First-principles data

1. B20 MnSi [P213], double counting: fixed, kelvin: 600: PBEsol+DMFT at 600 K with a fixed double counting, paramagnetic gap in the paramagnetic DMFT spectral function 0.0 eV, DFT+DMFT mass enhancement factor 2.0, Sommerfeld coefficient γ per formula unit from DMFT 12.8 mJ/(mol K²), largest persistent on-site moment along one axis in the paramagnetic DMFT solution 0.8 μB, max. local √⟨m_z²⟩ (DMFT) 2.04 μB [experiment: MnSi (B20, P213): Sommerfeld coefficient = 36 mJ/(mol K²) (helical magnetic state); MnSi (P213): band gap = 0 eV (a metal, no gap)]
2. L12 scandium trialuminide (ScAl3): DFT-PBE isotropically averaged linear thermal expansion coefficient (TEC) at 300 K 13.37 10⁻⁶/K, Grüneisen γ(300 K) 1.610, heat capacity Cp at 300 K 92.00 J/(mol K), entropy S at T = 298.15 K 96.44 J/(mol K) [experiment: linear thermal expansion coefficient = 16 10⁻⁶/K (polycrystal, 298 to 1173 K, push-rod dilatometry)]
3. iridium (Ir): DFT-PBEsol isotropically averaged linear thermal expansion coefficient (TEC) at 300 K 6.086 10⁻⁶/K, Grüneisen γ(300 K) 2.469, heat capacity Cp at 300 K 24.86 J/(mol K), entropy S at T = 298.15 K 35.01 J/(mol K) [experiment: linear thermal expansion coefficient = 6.6 10⁻⁶/K (fcc, 293 K), Grüneisen parameter = 2.4 (close-packed), heat capacity = 25 J/(mol K) (293 K), standard entropy = 35 J/(mol K) (298 K)]
4. CoAl [R-3m]: PET-OMAD-S (machine-learned potential) isotropically averaged linear thermal expansion coefficient (TEC) at 300 K 9.593 10⁻⁶/K, Grüneisen γ(300 K) 1.636, heat capacity Cp at 300 K 43.46 J/(mol K), entropy S at T = 298.15 K 42.36 J/(mol K) [experiment: CoAl (cubic, Pm-3m): standard entropy = 54.4 J/(mol K) (298 K)]
5. CdMgTe2 [R3m]: DFT-PBEsol lowest optical-branch frequency at the BZ center (negative for an imaginary mode) 33.68 cm⁻¹, isotropically averaged linear thermal expansion coefficient (TEC) at 300 K 4.768 10⁻⁶/K, Grüneisen γ(300 K) 0.472, heat capacity Cp at 300 K 95.88 J/(mol K), entropy S at T = 298.15 K 171.52 J/(mol K)
6. rock-salt LiCl [Fm-3m]: PET-OMAD-S (machine-learned potential) isotropically averaged linear thermal expansion coefficient (TEC) at 300 K 46.69 10⁻⁶/K, Grüneisen γ(300 K) 2.077, heat capacity Cp at 300 K 49.96 J/(mol K), entropy S at T = 298.15 K 58.04 J/(mol K) [experiment: linear thermal expansion coefficient = 44 10⁻⁶/K, Grüneisen parameter = 1.809 (rock salt, 295 K), heat capacity = 11.5 cal/(mol K) (298 K), standard entropy = 59.3 J/(mol K) (cubic, 298 K)]
7. Ba4Bi2O [I4mm]: PBEsol, quasi-harmonic to first order, at constant pressure, with the electrons' part, if any isobaric heat capacity Cp at 300 K (PBEsol) 172.9 J/(mol K)
8. BaNb3O6 [P-62m]: PET-MAD, harmonic, on a structure that the potential relaxed and DFT didn't ω_upper/ω_lower of the lowest phonon gap (MLIP, 1 if none) 1.03, zero-point vibrational energy (ZPVE) from a machine-learning interatomic potential 65.1 meV atom⁻¹, vibrational entropy at 298 K by a learned potential 188 J/(mol K)
9. rock-salt caesium fluoride (CsF) [Fm-3m]: DFT-PBE isotropically averaged linear thermal expansion coefficient (TEC) at 300 K 43.73 10⁻⁶/K, Grüneisen γ(300 K) 1.931, heat capacity Cp at 300 K 52.56 J/(mol K), entropy S at T = 298.15 K 97.04 J/(mol K) [experiment: linear thermal expansion coefficient = 31.7 10⁻⁶/K (B1, 303 to 348 K), Grüneisen parameter = 1.49 (298.15 K, thermodynamic), heat capacity = 50.66 J/(mol K) (B1, 298 K), standard entropy = 92.8 J/(mol K) (298 K)]
10. BiTe3Tl3 [R3c]: a learned potential, quasi-harmonic to first order, at constant pressure, on a structure that the potential relaxed and DFT didn't constant-pressure heat capacity at 300 K from a machine-learning potential 177.1 J/(mol K)
11. SrPb [Cmcm]: DFT-PBEsol lowest optical-branch frequency at the BZ center (negative for an imaginary mode) 36.70 cm⁻¹, isotropically averaged linear thermal expansion coefficient (TEC) at 300 K 18.04 10⁻⁶/K, Grüneisen γ(300 K) 1.453, heat capacity Cp at 300 K 51.04 J/(mol K), entropy S at T = 298.15 K 103.12 J/(mol K)
12. Cu2MgPr [P6_3/mmc]: a learned potential, quasi-harmonic to first order, at constant pressure, on a structure that the potential relaxed and DFT didn't constant-pressure heat capacity at 300 K from a machine-learning potential 98.0 J/(mol K)
13. AlGaInSb3 [Imm2]: DFT-PBEsol lowest optical-branch frequency at the BZ center (negative for an imaginary mode) 41.82 cm⁻¹, isotropically averaged linear thermal expansion coefficient (TEC) at 300 K 4.310 10⁻⁶/K, Grüneisen γ(300 K) 0.499, heat capacity Cp at 300 K 141.90 J/(mol K), entropy S at T = 298.15 K 235.44 J/(mol K)
14. CuMnNiO6Tm [R3]: PBEsol, harmonic, at constant volume (remark: relaxed again to a c axis 9% longer than its try's) PBEsol harmonic phonon heat capacity CV at 298 K 190 J/(mol K)
15. Al2Cu3GaO6 [C2/m]: DFT-PBEsol direction-averaged optical dielectric constant 5.733, isotropically averaged linear thermal expansion coefficient (TEC) at 300 K 6.419 10⁻⁶/K, Grüneisen γ(300 K) 1.091, heat capacity Cp at 300 K 221.4 J/(mol K), entropy S at T = 298.15 K 214.9 J/(mol K), static refractive index n(0) averaged over directions 2.394
16. Heusler ZrCu2Al [Fm-3m]: DFT-PBEsol lowest optical-branch frequency at the BZ center (negative for an imaginary mode) 134.7 cm⁻¹, isotropically averaged linear thermal expansion coefficient (TEC) at 300 K 11.17 10⁻⁶/K, Grüneisen γ(300 K) 1.773, heat capacity Cp at 300 K 95.92 J/(mol K), entropy S at T = 298.15 K 133.24 J/(mol K)
17. Cd2Pr [P6/mmm]: self-consistent phonons (a learned potential corrected by r2SCAN, on DFT's structure as the potential relaxed it when warm) dynamical stabilization temperature (SCPH, r2SCAN-corrected potential) 0.0 K, static-limit frequency of the lowest-lying mode that doubles the unit cell, from SCPH at 100 K with a machine-learned potential corrected to the r2SCAN level 23 cm⁻¹, static SCPH frequency of the lowest zone-center optical mode at 100 K using an r2SCAN-corrected MLIP 72 cm⁻¹, static ω_min in the supercell (SCPH, r2SCAN-corrected ML potential, T = 100 K) 23 cm⁻¹, S_vib (100 K, SCPH, r2SCAN-corrected MLIP) 70.2 J/(mol K), F_vib(100 K, SCPH, r2SCAN-corrected MLIP) 5.3 meV atom⁻¹
18. orthorhombic OsB2 [Pmmn]: PBEsol with the coupling to phonons electronic specific heat coefficient γ 2.06 mJ/(mol K²) [experiment: Sommerfeld coefficient = 1.95 mJ/(mol K²) (below 10 K, by heat capacity, on a single crystal)]
19. Ir2NiW [Cmcm], element: Ni: PBEsol, harmonic, at constant volume PBEsol harmonic phonon heat capacity CV at 298 K 94.8 J/(mol K)
20. half-Heusler MgNiSb: r2SCAN, quasi-harmonic to first order, at constant pressure, with the electrons' part, if any heat capacity at constant pressure at 300 K (r2SCAN) 72.6 J/(mol K)
21. AlN3SiSr [P2_1]: PBEsol, quasi-harmonic to first order, at constant pressure isobaric heat capacity Cp at 300 K (PBEsol) 100.8 J/(mol K)
22. IrZn2 [Cmcm], element: Zn: PBEsol, harmonic ω_upper/ω_lower for the first phonon band gap (PBEsol, 1 if none) 1, PBEsol zero-point energy 28.5 meV atom⁻¹, phonon entropy at 298 K calculated with the PBEsol functional 104.7 J/(mol K), mean vibration frequency ⟨ω⟩ of zinc atoms with the PBEsol functional 172 cm⁻¹, average force constant of the Zn atoms from DFT-PBEsol 123 N/m, DFT-PBEsol per-axis ⟨u²⟩^(1/2) of Zn at T = 0 K 0.0412 Å
23. TlCuS [P4/nmm], element: Cu: r2SCAN+rVV10, harmonic edge wavenumber ratio ν_high/ν_low for the first gap in the r2SCAN lattice vibration spectrum (1 in the absence of a gap) 1.25, r2SCAN-calculated energy of zero-point motion 20.9 meV atom⁻¹, vibrational contribution to the entropy at 298 K using the r²SCAN functional 143.4 J/(mol K), harmonic phonon specific heat Cph at 298 K using the r2SCAN functional 72.3 J/(mol K), mean vibration frequency of copper atoms with the r²SCAN meta-GGA 87 cm⁻¹, r2SCAN rms vibrational amplitude of Cu per Cartesian direction at 298 K 0.218 Å [experiment: standard entropy = 132.4 J/(mol K) (298 K, EMF of cells with a Cu+ solid electrolyte)]
24. TaMo [Pm-3m]: DFT-PBEsol isotropically averaged linear thermal expansion coefficient (TEC) at 300 K 5.596 10⁻⁶/K, Grüneisen γ(300 K) 1.715, heat capacity Cp at 300 K 48.26 J/(mol K), entropy S at T = 298.15 K 64.24 J/(mol K)